Computed values

Within r2SCAN+rVV10, RbBr3 (space group No. 123) (remark: without LO-TO splitting) is found to have a highest optical phonon frequency at Γ of 175 cm⁻¹.
Within hybrid DFT (HSE06), BaMg2As2 (space group I4/mmm) is found to have a formation energy from the elements of -1.06 eV atom⁻¹.
Ga3AlN4 (space group No. 215) (+1.6% biaxial strain in the (001) plane) was studied in DFT-PBEsol, where its wavenumber of the lowest-lying optical phonon at the Brillouin zone centre (negative if imaginary) equals 188.3 cm⁻¹.
Ca2TlN (space group No. 63) was studied in DFT (r2SCAN), where its V/N equals 22.1 Å³/atom.
Within DFT-PBE, ScPtSi (space group No. 62) is found to have a ρ of 8.84 g cm⁻³, an energy relative to competing phases of -49 meV per atom, an E_coh per atom of 5.93 eV atom⁻¹ and a density of states at the Fermi level of 0.39 per eV per atom.
Within hybrid DFT (HSE06), (C2H2N4)(Cl2) (space group P-1) is found to have a theoretical E_g of 2.93 eV.
sulvanite Cu3NbS4 (space group No. 215) was studied in PET-OMAD-S (machine-learned potential), where its V/N equals 19.9 Å³/atom. Experimentally, Cu3NbS4 (P-43m) has a volume of 20.80 Å³/atom (294 K, diffraction).
YPt2Si (space group No. 63) was studied in DFT (r2SCAN), where its ρ equals 11.38 g cm⁻³, its energy relative to competing phases equals 27 meV per atom, its E_coh per atom equals 6.25 eV atom⁻¹ and its density of states at the Fermi level equals 0.64 per eV per atom.
Within GW (G0W0 from PBE), InAl2As3 (space group No. 156) (on the lattice of GaAl2As3) is found to have a theoretical minimum direct band gap of 2.103 eV.
Within PBE force theorem, Monte Carlo, α-MnAs (space group No. 194) (transition: Curie) is found to have a force-theorem Curie point of 544 K. Measurements on it find a Curie temperature of 313 K (NiAs type, first-order transition, on cooling).
RbNb3S6 (space group No. 164) was studied in DFT (r2SCAN) (remark: the magnetic order is undecided), where its largest site-resolved magnetic moment equals 0.14 Bohr magnetons, its μ_0M equals 0.01 T, its magnitude of the spin polarisation of the Fermi-level density of states equals 13 % and its magnetic energy difference ΔE = E_other − E_FM (lowest-energy other order) equals 3 meV per magnetic atom.
Li8S3O (space group No. 221) was studied in rSCAN (remark: doubtful: it includes the strain energy of another functional's geometry), where its enthalpy of mixing ΔH_mix from the Fm-3m end members Li2O and Li2S equals 85.47 meV per atom.